aluminum phosphite (P6$_3$/m)
functional: r²SCAN
electron effective mass: 2.40 m0

Au$_2$ZnSiS$_2$Se$_2$ (C2)
functional: r²SCAN
electron effective mass: 0.23 m0

potassium metaphosphate (R3m)
functional: PBEsol
electron effective mass: 0.64 m0

BeHgCdS$_3$ (Imm2)
functional: MGGAC
electron effective mass: 0.22 m0

Cu$_4$Sb$_4$Se$_3$STe$_4$ (Pm), (001) in-plane biaxial strain of -2%
functional: rev-vdW-DF2
electron effective mass: 0.11 m0

NaAgPbBr$_4$ (Imma)
functional: r2SCAN+rVV10
electron effective mass: 0.51 m0

K$_2$LiSrBr$_5$ (Cmc2$_1$)
functional: r2SCAN+rVV10
electron effective mass: 0.40 m0

Ba$_6$Au$_3$Sb$_2$As (C2/m), ordered, space group C2/m
functional: r²SCAN
electron effective mass: 0.18 m0

MgCd2ZnS4 (R3m)
functional: r2SCAN+D4
electron effective mass: 0.19 m0

half-Heusler TmNiBi
functional: r²SCAN
electron effective mass: 0.58 m0

LiHgUCl$_6$ (P312)
functional: r2SCAN+rVV10
electron effective mass: 44.00 m0

InGaP$_2$ (P3m1), (0001) in-plane biaxial strain of +3%
functional: GLLB-SC
electron effective mass: 0.18 m0
measured: InGaP2 (alloy, F-43m): electron mass 0.092 m_e (film, optically detected cyclotron resonance)